DFT results

MgAl2SiN4 [I-42m, #121], Sc incorporated on the Mg sublattice by r²SCAN with HSE06 band edges (remark: further charges may be stable) → unpaired-spin count for q = +1 0.00, unpaired-spin count for q = 0 1
V4Pd5 [I4/mmm] by r2SCAN → volume 14 A^3/atom
KLi2Ba2F7 [I4/mmm] by r²SCAN+rVV10 → formation energy -3.6 eV/atom
BI3 [P6_3/m, #176], pressure: 8 GPa by optB86b-vdW → theoretical Eg (direct) 1.763 eV
SrLuCuS3 [Cmcm], S vacancy, site 8f at 0 0.37 0.56 by HSE06 (remark: further charges may be stable) → (2+/+) defect level above the top of the valence band 1.09 eV, (2+/+) defect level below the bottom of the conduction band 1.18 eV, (+/0) defect level above the top of the valence band 1.40 eV, (+/0) defect level below the bottom of the conduction band 0.87 eV
GaTeSe2 [Pm, #6] by r²SCAN+rVV10 → number of electrons in occupied 4s states per Ga atom 1.1, VBM-referenced center of mass of the occupied Ga 4s partial DOS -7.31 eV, number of electrons in occupied 4p states per Ga atom 1.8, number of electrons in occupied 5s states per Te atom 1.9, VBM-referenced center of mass of the occupied Te 5s partial DOS -11.20 eV, number of electrons in occupied 5p states per Te atom 3.7
La2HfSe5 [Pnma, #62], at a temperature of 600 K by r2SCAN → lattice thermal conductivity κL 0.78 W/m-K, lattice thermal conductivity κl in the absence of isotopic disorder 0.79 W/m-K, κ_lat (grain size 100 nm) 0.72 W/m-K, thermal diffusivity due to phonons 0.48 mm²/s, isochoric heat capacity Cv 1.64 MJ/(m³ K), heat-capacity-weighted phonon–phonon linewidth in per cent of frequency 3.9
Cs2LiCuH4 [Fddd, #70] by r²SCAN shifted to the HSE06 gap → direct absorption edge (α = 1 μm⁻¹) 3.08 eV, theoretical excess of the optical onset over the energy gap 0.03 eV, direct absorption edge (α = 10 μm⁻¹) 3.89 eV, α_dir(589 nm) 0.00 per μm, theoretical maximum power conversion efficiency of a 0.5 μm thick solar cell from direct absorption 3.5 %
LiCa2AgCl6 [R3, #146] by HSE06+BSE → binding energy of the lowest Q = 0 exciton 1.407 eV, spectral position of the lowest-energy bright exciton 3.886 eV, spectral reflectance at 589 nm 9.006 %, refractive index at a wavelength of 589 nm 1.857
Mg4NiCu2 [R-3m] by r2SCAN → Ni 3d partial density of states at the Fermi level per eV per Ni atom 0.41, Cu 3d partial density of states at the Fermi level per eV per Cu atom 0.047
WMn2Pt [P4/mmm, #123], -0.8% axial strain in the [110] direction by WC → net magnetization 0.5 Bohr magnetons per atom
MoO2Cl2·H2O [Pmn2_1, #31] by r²SCAN and r²SCAN+rVV10 → high-frequency dielectric constant 3.57, lattice contribution to the permittivity ε_latt 2.61, n 1.89, birefringence δ 0.292, sub-gap reflectivity R 0.095, clamped-ion polarisability 13.2 Å³ per formula unit
4H-SiC(0001) channel with an amorphous Al2Hf2O7 dielectric by r²SCAN with hybrid band edges (remark: a learned potential made the glass; this method failed its lab check) → valence band offset (VBO, barrier for holes) 2.18 eV, barrier from the valence band of 4H-SiC to the conduction band of Al2Hf2O7 4.54 eV
ScCo4Sn4Ge2 [I-42m, #121] by r2SCAN → number of electrons in occupied 3d states per Sc atom 1.8, occupied Sc 3d band centre relative to EF -2.40 eV, number of electrons in occupied 3d states per Co atom 8.1, occupied Co 3d band centre relative to EF -2.00 eV, number of electrons in occupied 5s states per Sn atom 1.4, occupied Sn 5s band centre relative to EF -7.93 eV
Be4FeSn [F-43m, #216] by PET-OMat-S (machine-learned potential) → Voigt–Reuss–Hill shear modulus 98.54 GPa, Hill Young's modulus EH 242.2 GPa, elastic tensor component C11 298.9 GPa, elastic tensor component C12 74.08 GPa, elastic tensor component C44 90.25 GPa, VRH Poisson's ratio 0.229
Ca4MgS5 [Immm, #71], valence-band holes by r²SCAN + SOC → maximum PF/τ at 300 K with a Seebeck coefficient of at least 100 μV/K in magnitude 8.8 ×10¹⁰ W/(m K² s)
crystalline Nb3Sc deposited on amorphous ZrO2, with 2 O/nm² at the interface by r2SCAN (remark: a learned potential made the glass) → work function Φ of the detached electrode 3.992 eV, unrelaxed W_sep 3.589 J/m2
ScIr3B4 [P6_3/m, #176], valence-band holes by r²SCAN + SOC (remark: The undoped crystal's own electrons and holes change the coefficient by 10 μV/K or more up to 10²¹ per cm³ at 300 K, up to 10²¹ at 600 K and up to 10²¹ at 900 K, and the second set's often at heavier doping and lower temperature too. Those values hang on the overlap, and on giving electrons and holes the same relaxation time. r2SCAN can close a real gap. HSE06 gives these bands no gap) → Seebeck coefficient at 900 K and a carrier concentration of 1e+18 cm⁻³ 13 μV K⁻¹, Seebeck coefficient at 900 K and a carrier concentration of 1e+19 cm⁻³ 13 μV K⁻¹, Seebeck coefficient at 900 K and a carrier concentration of 1e+20 cm⁻³ 14 μV K⁻¹, Seebeck coefficient at 900 K and a carrier concentration of 1e+21 cm⁻³ 18 μV K⁻¹
Cd5Hg3S8 [P3m1, #156], -1.6% (11-20) biaxial strain by r2SCAN → volume 25 A^3/atom
B2 CsBr, based on the r²SCAN-rVV10 crystal structure by G0W0@r²SCAN, plus r²SCAN's shift by spin-orbit coupling → theoretical band gap 7.2 eV; vs experimental value: band gap = 7.18 eV
CaRh2Al2 [P4/nmm, #129] by r2SCAN → absorptive part of the interband relative permittivity at 3 eV 9.1, absorptive part of the interband relative permittivity at 5 eV 4.2
L12 TmPt3 by BLYP → formation energy -1.1 eV/atom; vs experimental value: formation enthalpy = -364 kJ/mol, or -0.944 eV per atom (by direct synthesis calorimetry)
BaHg2(AsO4)2 [P2_1/c, #14] by r2SCAN → volume 17 A^3/atom
Ba2TaO3N (1 0 0) surface [Cmcm, #63], top layer BaO, then TaON by r2SCAN → γ_surf 0.5 J/m2
Cu6Ge [R-3m, #166] by r2SCAN → volume 12 A^3/atom
ZnSnP2 [P-4m2, #115], conduction electrons by r²SCAN + SOC (remark: The undoped crystal's own electrons and holes change the coefficient by 10 μV/K or more up to 10¹⁸ per cm³ at 900 K, and the second set's often at heavier doping and lower temperature too. Those values hang on the gap, and on giving electrons and holes the same relaxation time. r2SCAN usually makes a gap too narrow. HSE06 gives these bands a gap of 1.27 eV) → Seebeck coefficient at 600 K and a carrier concentration of 1e+18 cm⁻³ -452 μV K⁻¹, Seebeck coefficient at 600 K and a carrier concentration of 1e+19 cm⁻³ -260 μV K⁻¹, Seebeck coefficient at 600 K and a carrier concentration of 1e+20 cm⁻³ -108 μV K⁻¹
BaZn5 [Cmcm] by r2SCAN → absorptive part of the interband relative permittivity at 3 eV 16, absorptive part of the interband relative permittivity at 5 eV 3.9
Ag2BaGeS4(001) on top of PbSe(100) by r²SCAN+rVV10 → interface separation energy 0.392 J/m2, closest atomic contact across the interface 2.95 Å, interfacial dipole 0.350 eV
Cu2HOCl [P4mm] by PBE0 → theoretical Eg (direct) 3.161 eV
Lu2CdS4 thiospinel by r²SCAN shifted to the HSE06 gap → n(0) 2.35, high-frequency dielectric constant 5.54, refractive index at a wavelength of 589 nm 2.50, direct absorption edge (α = 1 μm⁻¹) 2.42 eV, theoretical excess of the optical onset over the energy gap 0.28 eV, direct absorption edge (α = 10 μm⁻¹) 4.02 eV
orthorhombic perovskite-type LaGaO3(120) with a Pb(001) overlayer by r²SCAN+rVV10 (remark: this method failed a lab check: a work of adhesion's change between two substrates) → work of interfacial separation per unit area 0.49 J/m2, work of adhesion (capped at twice the metal surface energy) 0.49 J/m2, contact angle (CA) 88 °
La2Rh2Ga [Cmce, #64] by r2SCAN → intraband plasma frequency 3.15 eV, √⟨v_F²⟩ 3.12 ×10⁵ m/s, ρ·λ 16.6 ×10⁻¹⁶ Ω m², lowest plasma frequency ωp 2.75 eV, maximum plasma frequency 3.54 eV, ρλ product along the best axis 13.6 ×10⁻¹⁶ Ω m²